We ran PBEsol on Nb6Ga2C (space group P4/mmm) and found that its computed band gap is 0.00 eV.

When CsTlAs (space group C2/m) is calculated with HSE06, the computed band gap is 0.39 eV.

We ran MS1 on Pb3S2Se (space group Immm) and found that its computed band gap is 0.58 eV.

We ran HSE06 on Ca3GeS4 (space group Pmm2) and found that its computed band gap is 1.62 eV.

We ran HSE06 on InGaAlAs3 (space group P3m1) and found that its computed band gap is 1.02 eV.

We ran HSE06 on NpSe2Cl2 (space group C2/m) and found that its computed band gap is 1.29 eV.

We ran B3PW91 on β-InSe (applied [1-100]–[11-20] shear of +3.6%) and found that its computed band gap is 1.57 eV. When unstrained InSe (P63/mmc) is measured, the band gap is 1.28 eV.

We ran HSE06 on RhNbO4 (space group Cmmm) and found that its computed band gap is 0.77 eV.